r2SCAN+rVV10 predicts that YSbF8 in P21 (no spin) has a heat of formation of -3.26 eV per atom. r2SCAN with HSE06 band edges predicts that Cl on O's site in HfV2O7 in Pa-3 (site 24d at 0.06 0.7 0.41) (remark: further charges may be stable) has a (+/0) level relative to the valence band maximum of 3.20 eV. r²SCAN gives CaMgGe2O6 in C2/c a V/N of 11.9 Å³/atom. r²SCAN predicts that CdHf(BO3)2 in R-3 has a m* of holes parallel to the (001) plane of 1.1 m_0 and a hole effective mass along the c axis of 2.2 m_0. MS-PBEl predicts that a (11-20)-oriented slab of CuMg<sub>2</sub>Ca<sub>2</sub> (around 8 Å in thickness, indices relative to the ordered structure's axes) has a N(E) within ~0.2 eV of E<sub>F</sub> of 0.795 states/eV per atom. r2SCAN shifted to the HSE06 gap predicts that GaRaAtO<sub>6</sub> in P312 has a long-wavelength index of refraction of 1.94, a high-frequency dielectric constant of 3.75, a real part of the complex refractive index at 589 nm of 2.02, a zero-frequency electronic birefringence Δn(0) of 0.060, an optical birefringence at 589 nm of 0.082 and an absorption threshold for vertical transitions at α = 1 μm⁻¹ of 3.12 eV. PBEsol predicts that InCdTi<sub>10</sub> in C2/m (uniaxial ε_[100] = -3%, ε<sub>⊥</sub> = 0) has a wavenumber of the lowest-lying optical phonon at the Brillouin zone centre (negative if imaginary) of 69.03 cm-1. PBEsol gives Ti<sub>2</sub>Sm<sub>2</sub>O<sub>5</sub>S<sub>2</sub>(101) in I4/mmm (11.2 Å thin film) a work function of 4.66 eV. r2SCAN with HSE06 band edges gives a V<sub>N</sub> center in orthorhombic BeSiN<sub>2</sub> in Pna2<sub>1</sub> (site at 0.08 0.62 0.37, multiplicity 4, Wyckoff letter a) a (−/2−) level relative to the valence band maximum of 5.71 eV, a (−/2−) level's depth below the conduction band minimum of 0.79 eV, a (2−/3−) level relative to the valence band maximum of 6.40 eV and a (2−/3−) level's depth below the conduction band minimum of 0.10 eV. HSE06 predicts that Ir<sub>3</sub>PdYb<sub>2</sub> in R-3m (remark: 4f levels left out) has a theoretical E<sub>gap</sub> of 0.00 eV. r2SCAN+rVV10 with HSE06 band edges gives a N<sub>S</sub> center in NbAgRb<sub>2</sub>S<sub>4</sub> in Fddd (remark: further charges may be stable) a zero-phonon line energy E<sub>ZPL</sub> for capture of an electron by the defect with charge 0 of 1.82 eV, a Franck-Condon shift d<sub>FC</sub> for capture of an electron by a center of charge 0 of 0.40 eV, a mean phonon energy E<sub>ph</sub> for capture of an electron by the 0 charge state of 42 meV, a lower bound to the Huang-Rhys S factor for electron capture at a centre in charge state 0 of 9.4, a classical electron capture barrier ΔE<sub>b</sub> (initial charge 0) of 1.29 eV and a luminescence peak if a centre of charge 0 captures an electron radiatively of 1.43 eV. r²SCAN predicts that Zn<sub>2</sub>Au<sub>8</sub>Cu<sub>3</sub> in Cmmm has a V/N of 17.2 Å³/atom. r²SCAN gives SrO<sub>2</sub> in C2/c an absolute value of the nuclear quadrupole coupling constant of oxygen of 18.5 MHz and a highest-frequency O NQR line of 5.53 MHz. r²SCAN predicts that Zn<sub>8</sub>Ni<sub>4</sub>Zr in I4/mmm has a reflectivity (450 nm) of 54 %, a reflectivity (550 nm) of 56 %, a reflectivity (633 nm) of 57 % and a reflectivity (650 nm) of 56 %. r²SCAN gives Co<sub>23</sub>B<sub>6</sub> in Fm-3m a high-frequency edge of the phonon DOS of 582 cm-1, a ⟨ω<sub>ph</sub>⟩ of 274 cm-1, a Debye temperature from the mean phonon frequency of 526 K, a width of the largest phonon bandgap of 133 cm-1, a vibrational energy at 0 K of 51.0 meV per atom and a specific heat c<sub>v</sub> at 298 K of 0.432 J/g·K. HSE06 gives SnCo<sub>2</sub>Mn in Fm-3m ((001)-plane biaxial strain: -1.5%) (remark: doubtful) an E(ε) − E(0) of 4.139 meV per atom and an avg. in-plane stress (+ = tension) of -2.741 GPa. HSE06 predicts that LaBS<sub>3</sub> in P2<sub>1</sub>/m has a theoretical min. direct gap of 2.24 eV and a theoretical band gap with SOC of 2.22 eV. Experimentally, LaBS3 (Pna21) has a band gap of 3.18 eV and a band gap of 2.9 eV (powder, diffuse reflectance). r²SCAN predicts that BiCo<sub>2</sub>Y<sub>5</sub> in I4/mcm has a principal EFG component V<sub>zz</sub> at the Co site of 3.11 ×10²¹ V/m², an EFG asymmetry parameter η at the Co site of 0.49, an absolute value of the nuclear quadrupole coupling constant of cobalt of 31.6 MHz, a highest-frequency Co NQR line of 6.59 MHz, a principal EFG component V<sub>zz</sub> at the Bi site of -4.64 ×10²¹ V/m² and an EFG asymmetry parameter η at the Bi site of 0.23. r2SCAN+rVV10 gives CaLa2Te4 in P2/m (at 300 K) a phonon thermal conductivity in the a direction inside one 100 nm grain of 1.3 W/mK, a κ<sub>L</sub> along b in a single 100 nm grain of 2.1 W/mK and a κ<sub>L</sub> ∥ c (within one 100 nm grain) of 1.6 W/mK. HSE06 predicts that Sc6SiGeC2 in Fm-3m (-1.6% biaxial strain in the (001) plane) (remark: without LO-TO splitting) has a top zone-centre optical mode of 634 cm-1. HSE06 gives defect chalcopyrite Ga<sub>2</sub>HgS<sub>4</sub> in I-4 a theoretical E<sub>gap</sub> of 2.70 eV. Experimentally, Ga2HgS4 (I-4) has a band gap of 2.84 eV (300 K, same data interpreted as direct gap, unpolarized, optical measurements). B1WC gives ordered CuIn<sub>0.5</sub>Ga<sub>0.5</sub>SeS in Fmm2 (uniaxial ε_[010] = -2.25%, ε<sub>⊥</sub> = 0) a theoretical lowest direct bandgap of 1.101 eV. Experimentally, CuIn0.5Ga0.5SeS (alloy, I-42d) has a band gap of 1.56 eV (nanostructure, 295 K, optical absorption). HSE06 gives Al<sub>2</sub>IrCo in P4/mmm (superlattice with a 3 + 3 repeat) a magnetization M of 0.13 μB per atom. revTPSS gives MoCdTeO<sub>6</sub> in P-42<sub>1</sub>m a heat of formation of -1.47 eV per atom.